Calculated properties

La2 P1 Pt3 (Fmmm) was studied in r2SCAN, where its Drude plasma frequency equals 2.09 eV, its Fermi-surface rms average of vF equals 3.20 ×10⁵ m/s, its resistivity–mean free path product (ρλ) equals 40.7 ×10⁻¹⁶ Ω m², its lowest plasma frequency ωp equals 2.02 eV, its largest principal plasma frequency equals 2.17 eV and its ρλ along the most favorable axis equals 35.4 ×10⁻¹⁶ Ω m². thorium disilicide (I4₁/amd) was studied in r2SCAN, where its theoretical band gap equals 0.0 eV. In experiments on ThSi2 (I41/amd), the band gap is 0 eV (a metal, no gap). A F atom occupying a Te lattice site in molybdenum ditelluride (P-6m2) (Wyckoff position 2h (1/3, 2/3, 0.08)) was studied in HSE06, where its trap level Et − Ev (+1/0) equals 0.54 eV and its donor ionization energy (+1/0) equals 0.74 eV. LiCa5Cd5Sn (Imm2) was studied in MACE-MPA-0 (machine-learned potential), where its E_form equals -0.4 eV per atom. A (01-12)-oriented surface of Ba3 Na1 O6 Ta1 (R-3c) was studied in r2SCAN, where its surface formation energy equals 0.9 J m⁻². N2 Sc1 Zr1 (P4/mmm) (-1% strain applied along the [110] axis) was studied in LAK, where its cell volume per atom equals 12 Å³ per atom. The (001) surface of In3BiSe (P21/m) was studied in RPBE (remark: relaxed again to a volume 15% larger than its try's), where its H adsorption energy (RPBE) equals 0.69 eV. Within HSE06, an As atom occupying a Te lattice site complexed with a Ga atom occupying a Cd lattice site in cadmium telluride is found to have a total magnetic moment in charge state 0 of 0 μ_B. Within r2SCAN, tantala (Pmmn) (for T = 300 K) is found to have a median speed of the phonons responsible for heat conduction along the hardest heat-flow direction of 2.5 km s⁻¹ and a median phonon scattering time for heat-carrying modes in the direction of poorest heat conduction of 4.3 ps. Within N12-SX, the (11-20) surface of CdAl4As4Se (R3m) (4.0 Å film) is found to have a surface ionisation energy of 6.0 eV. Within PBEsol, Pt3 Ru1 Zn1 (P2/m) (1/1 SL) is found to have an E_form of 0.0 eV per atom. Electrons as charge carriers in Ca4 P2 Te1 (I-42d) was studied in HSE06+SOC, where its highest power factor normalised by the relaxation time at room temperature equals 26 ×10¹⁰ W/(m K² s), its highest power factor normalised by the relaxation time at 600 K equals 49 ×10¹⁰ W/(m K² s) and its highest power factor normalised by the relaxation time at 900 K equals 61 ×10¹⁰ W/(m K² s). Within r²SCAN+rVV10, In1 S5 Tb1 Zr1 (C2/m) is found to have a mass density of 5.01 g/cm3, an E_hull (compound itself excluded from the hull) of 40 meV per atom and a D(EF) of 0.03 per eV per atom. Au1 Ba2 Rh1 Sr6 (Fm-3m) was studied in r2SCAN, where its D(EF) equals 0.57 per eV per atom. Within G0W0 with spin-orbit coupling, Os1 Sb1 Te1 (P2₁/c) is found to have a theoretical band gap of 1.3 eV. Tm₂CdS₄ thiospinel was studied in r²SCAN0 (remark: 4f levels left out), where its theoretical band gap equals 3.1 eV. Experiment gives it an optical gap of 2.4 eV (spinel, approximate, optical absorption). Within r²SCAN+rVV10, a Ni₂Si (100)/cubic CuI (110) junction (remark: this method failed a lab check: work of separation) is found to have a work of separation of 1.26 J m⁻². Within r2SCAN, Ni8 V1 W1 (Pmmn) (2/2 SL) (remark: doubtful: the average over energy may be far from the value at the Fermi level itself, and can even change the other way) is found to have a N(E) within ~0.4 eV of EF of 1.333 states/eV per atom. Electrons trapped by the film itself in amorphous Sc2O3 (mean over sites) was studied in HSE06 (remark: this method missed its lab check; a learned potential made the glass), where its -1 → 0 charge transition level above the valence band top, atoms fixed in the relaxed structure of charge state -1 equals 3.86 eV, its E_CBM − ε_vert(-1→0) equals 1.63 eV, its -2 → -1 charge transition level above the valence band top, atoms fixed in the relaxed structure of charge state -2 equals 4.60 eV and its E_CBM − ε_vert(-2→-1) equals 0.88 eV. indium(III) telluride (Cc) was studied in r²SCAN+SOC (remark: The undoped crystal's own electrons and holes change the coefficient by 10 μV/K or more up to 10¹⁸ per cm³ at 900 K, and the second set's often at heavier doping and lower temperature too. Those values hang on the gap, and on giving electrons and holes the same relaxation time. r2SCAN usually makes a gap too narrow. HSE06 gives these bands a gap of 1.03 eV), where its intrinsic electrical conductivity divided by the relaxation time at 600 K equals 0.0018 ×10¹⁸ per Ω m s and its intrinsic electrical conductivity divided by the relaxation time at 900 K equals 0.039 ×10¹⁸ per Ω m s. Within r2SCAN, Ca1 Rh6 Zn5 (Immm) is found to have a real part of the dielectric function at 633 nm of -2.1 and an ε2 at 633 nm of 14. Within r²SCAN+SOC, CrRh4CuIn2 (P4/mmm) is found to have a magnetocrystalline anisotropy constant of 0.34 MJ/m³ and a MCA energy of 0.25 meV per magnetic atom. A Li atom occupying a Sr lattice site in Ga1 N3 Sr3 (P6₃/m) was studied in HSE06, where its acceptor ionization energy (0/−1) equals 0.46 eV and its trap depth Ec − Et (0/−1) equals 0.96 eV. Fe1 Si1 W1 (F-43m) was studied in r2SCAN, where its bandgap pressure coefficient αP equals -3.7 meV/GPa, its theoretical V(dE_g/dV) equals 0.92 eV, its theoretical direct-gap volume deformation potential aV equals -0.97 eV and its bulk modulus equals 251 GPa. Within r²SCAN shifted to the HSE06 gap, Cs2 N12 Zn1 (Pca2₁) is found to have an index of refraction for a-polarized light (589 nm) of 1.62, a b-axis refractive index at 589 nm of 2.01 and an index of refraction for c-polarized light (589 nm) of 1.76. Within r2SCAN, Au3 Sr3 Zn8 (Immm) is found to have a Sr 4d contribution to N(EF) in states per eV per Sr atom of 0.70, an Au 5d contribution to N(EF) in states per eV per Au atom of 0.051 and a Zn 3d contribution to N(EF) in states per eV per Zn atom of 0.006. Within r2SCAN, antiperovskite Mn₃RhN is found to have a cell volume per atom of 12 Å³ per atom. In the lab, it shows a volume of 12.19 Å³/atom (diffraction). the LiCl (001) (rock salt structure)–CoAl (110) interface was studied in r²SCAN+rVV10, where its equilibrium interfacial distance d0 equals 2.65 Å. strontium hafnate (Cmcm) was studied in r2SCAN, where its softest optical mode frequency at q = 0 (negative if unstable) equals 57.87 1/cm, its one-third of the trace of the high-frequency dielectric tensor equals 4.038 and its directionally averaged long-wavelength refractive index equals 2.010. Mo2 Ru1 Se4 (P-1) was studied in r2SCAN, where its mean Ru Bader volume equals 14.5 Å3, its mean Mo Bader volume equals 13.5 Å3 and its mean Se Bader volume equals 27.7 Å3. A (110)-oriented surface of Co4 Ge7 Zr4 (I4/mmm) (terminated by half a layer of Ge over 2 Ge and Zr) was studied in r2SCAN, where its WF equals 4.6 eV. Within r²SCAN+U, Al8 Co1 O16 Zn3 (P-4m2) (for T = 300 K) is found to have a cubic anharmonic force as a percentage of the harmonic force at classical thermal displacements of 13, a percentage share of four-phonon interactions in the scattering of heat-conducting phonons of 3 and a percent of lattice heat conduction due to interband phonon tunneling of 3.